Q: What does DFT-r2SCAN give for Mg2Au3Ag4 (C2/m) (at 5 GPa)?
A: The D(E) averaged from about 0.2 eV below to about 0.2 eV above EF is 0.225 states/eV per atom.

Q: What does DFT-HSE06 give for ZrIr4Zn2Ge (P4/mmm)?
A: The calculated VBM–CBM gap is 0.00 eV.

Q: What does r²SCAN+rVV10 give for K2BaBi2 (R-3m)?
A: The ΔHf is -0.70 eV per atom.

Task: estimate the DFT-r2SCAN result for TaNiB (Pnma).
Answer: absorptive part of the interband relative permittivity at 3 eV 17 and absorptive part of the interband relative permittivity at 5 eV 10

Task: estimate the DFT-r2SCAN result for ScAg3Zn2 (P63/mmc).
Answer: average Bader volume of Sc 11.7 Å³, average Bader volume of Ag 19.8 Å³ and average Bader volume of Zn 16.0 Å³

Q: What does r²SCAN shifted to the HSE06 gap+SOC give for Bi4SnS7 (P21/m)?
A: The calculated energy difference ΔE (absorption onset minus band gap) is 0.29 eV, the absorption threshold for vertical transitions at α = 10 μm⁻¹ is 1.85 eV, the linear absorption coefficient (direct transitions, 589 nm) is 20 per μm and the η_max of an ideal 0.5 μm thick solar cell (direct transitions only) is 20.5 %.

In the lab, NbNO (P21/c) shows an optical gap of 2.1 eV (at an unstated temperature, on a film).
Task: estimate the DFT-PBEsol result for baddeleyite-type NbNO (+1% biaxial strain parallel to (010)).
Answer: calculated Eg^dir 1.850 eV

Task: estimate the r²SCAN+rVV10 result for Sn2SSeTe2 (P3m1) (+2% biaxial strain in the (0001) plane).
Answer: D(E) averaged from about 0.2 eV below to about 0.2 eV above EF 0.209 states/eV per atom, strain energy per atom 6.707 meV per atom and average in-plane stress (tensile positive) 1.811 GPa